formula; space group; system; observed; functional; remark; result
Heusler TiCo2Ga; -; +1.5% biaxial strain in the (001) plane; -; r²SCAN; -; lowest Γ-point phonon frequency excluding acoustic modes (imaginary reported as negative) 214.6 cm^-1
BeAl2SiN4; I-42m; Mn on Al's site, in the growth that favours it most; -; r2SCAN with HSE06 band edges; -; "defect formation energy of the +4 charge state for EF at the valence band edge -1.45 eV; defect formation energy of the +3 charge state for EF at the valence band edge -2.04 eV; defect formation energy of the +2 charge state for EF at the valence band edge -2.27 eV; defect formation energy of the 0 charge state for EF at the valence band edge 1.45 eV; defect formation energy of the -1 charge state for EF at the valence band edge 4.42 eV"
ZnAl2Se4; Imma; -; ZnAl2Se4 (I-4): band gap 3.52 eV (at 13 K, by optical spectroscopy, on a single crystal); HSE06; -; calculated direct gap Eg^dir 1.60 eV
MnTi2F9; C2/m; -; -; r2SCAN+U; "has imaginary modes; without LO-TO splitting"; highest-frequency Γ mode without LO–TO splitting 686 cm^-1
BaPdTeO6; P312; point defect V_Ba; -; r2SCAN with HSE06 band edges; -; "E(-/2-) - E_VBM 0.94 eV; E_CBM - E(-/2-) 2.38 eV"
Co2FeAl (110) [Fm-3m] on top of strontium zirconate (001) [Pnma], coincidence cell 2; -; -; -; r2SCAN+rVV10; this method failed a lab check: work of separation; work of separation 1.39 J m-2
Ni2Ge; P63/mmc; +2% biaxial strain in the (0001) plane, other dimensions held; -; GGA-PBEsol; -; lowest Γ-point phonon frequency excluding acoustic modes (imaginary reported as negative) 78.41 cm^-1
Na0.5Ag0.5NbO3/NaTaO3 on SrTiO3(001); -; -; -; a dielectric-dependent hybrid + SOC; -; "valence band offset ΔEv (positive if lower in NaTaO3) 1.028 eV; calculated Eg(Na0.5Ag0.5NbO3) 2.487 eV; calculated Eg(NaTaO3) 4.452 eV"
PtCo5Al6; Cmmm; -; -; r²SCAN; doubtful; formation energy from the elements -0.63 eV atom⁻¹
Ag3SbSe4; Pmn2_1; point defect Si_Sb, in the growth that favours it most; -; r2SCAN+rVV10 with HSE06 band edges; -; "defect formation energy of the 0 charge state for EF at the valence band edge 0.70 eV; defect formation energy of the -1 charge state for EF at the valence band edge 0.75 eV"
KMgCrO4F; Pna2_1; -; -; r²SCAN; -; formation energy from the elements -2.51 eV atom⁻¹
LiAl(CN2)2; I-42d; (101)-oriented surface; -; r²SCAN; -; surface energy per unit area 0.70 J m-2